Computed values

[HISS] intermetallic Sc3Ni2Cu (P-3m1, no. 164): mean atomic volume = 16.2 Å3/atom
[PET-OMAD-S (machine-learned potential)] Mg7ZnO8 (magnesium zinc oxide) (Cmmm, no. 65): mean atomic volume = 9.4 Å3/atom
[r2SCAN] CdHF3 (P21/c, no. 14): mean atomic volume = 10.9 Å3/atom
[r2SCAN] Sc2SbAs (P63/mmc, no. 194): mean atomic volume = 23.0 Å3/atom
[r2SCAN+rVV10] uranium nitride chloride (C2/m, no. 12): mean atomic volume = 19.9 Å3/atom; vs measured: UNCl (P4/nmm): volume = 17.97 Å³/atom (diffraction)
[PBEsol] Al2C (aluminum carbide) (P-3m1, no. 164): mean atomic volume = 14.1 Å3/atom
[r2SCAN] In2CdGeSe4 (I-42m): mean atomic volume = 27.3 Å3/atom
[HSE06] InGa3AlP5 (indium gallium aluminum phosphide) (R3m, no. 160): mean atomic volume = 21.5 Å3/atom
[r2SCAN+D3(BJ)] C2H6Cd (P21/c, no. 14): mean atomic volume = 10.0 Å3/atom; vs measured: volume = 11.16 Å³/atom (150 K, diffraction)
[r2SCAN+rVV10] K2Pb2SeS2 (C2/m, no. 12): mean atomic volume = 32.1 Å3/atom
[HISS] Ag2AlAsS4 (P1): mean atomic volume = 22.2 Å3/atom
[LDA] In3GaSbAs3 (P3m1, no. 156): mean atomic volume = 27.6 Å3/atom
[r2SCAN] Sc5Ge2.25Sn0.75 (P63/mcm, no. 193), substitutionally disordered alloy: mean atomic volume = 20.9 Å3/atom
[MS1] Sc2TaNbGe2 (P-4m2): mean atomic volume = 18.8 Å3/atom
[r2SCAN+rVV10] Fr2AgNbS4 (Fddd): mean atomic volume = 33.0 Å3/atom
[r2SCAN] CdZnHg2STe3 (Amm2, no. 38), (001) in-plane biaxial strain of -0.8%: mean atomic volume = 30.9 Å3/atom
[r2SCAN] In2P3N7 (P-421m, no. 113): mean atomic volume = 10.8 Å3/atom
[r2SCAN+U] CsNiO2 (cesium nickel oxide) (Pbca, no. 61): mean atomic volume = 17.6 Å3/atom
[MACE-MPA-0 (machine-learned potential)] post-perovskite sodium zinc fluoride (Cmcm, no. 63): mean atomic volume = 12.1 Å3/atom; vs measured: NaZnF3 (Pnma): volume = 11.72 Å³/atom (293 K, diffraction)
[r2SCAN] intermetallic CaAg4Al (Cmmm, no. 65): mean atomic volume = 20.1 Å3/atom
[PET-OMat-S (machine-learned potential)] Mo2RuTe4 (molybdenum ruthenium telluride) (P-1, no. 2): mean atomic volume = 25.8 Å3/atom
[r2SCAN+U+rVV10] KSrFe2I8 (potassium strontium iron iodide) (P1, no. 1): mean atomic volume = 40.8 Å3/atom
[r2SCAN+U] Y3NiO6 (yttrium nickel oxide) (P21/c, no. 14): mean atomic volume = 12.5 Å3/atom
[PBEsol] KAsHf2O6 (Amm2, no. 38), under 3 GPa pressure: mean atomic volume = 13.4 Å3/atom
[r2SCAN] BaRh2Sb2 (barium rhodium antimonide) (P4/nmm, no. 129): mean atomic volume = 23.2 Å3/atom
[r2SCAN] FeOTe (Cmmm, no. 65): mean atomic volume = 17.0 Å3/atom
[HSE06] Ca2MgO3 (calcium magnesium oxide) (Immm, no. 71): mean atomic volume = 12.4 Å3/atom
[r2SCAN] BaB2C2 (P4/mbm, no. 127): mean atomic volume = 13.3 Å3/atom
[SOGGA] intermetallic LaScMo10 (I4/mmm, no. 139): mean atomic volume = 16.4 Å3/atom
[PET-OMat-S (machine-learned potential)] intermetallic Eu2Zn3In (Cm, no. 8): mean atomic volume = 24.1 Å3/atom
[PBEsol] Bi3SbO2Te4 (Cm, no. 8): mean atomic volume = 28.0 Å3/atom
[PBEsol] BaHfSe3 (barium hafnium selenide) (I4/mcm, no. 140): mean atomic volume = 27.0 Å3/atom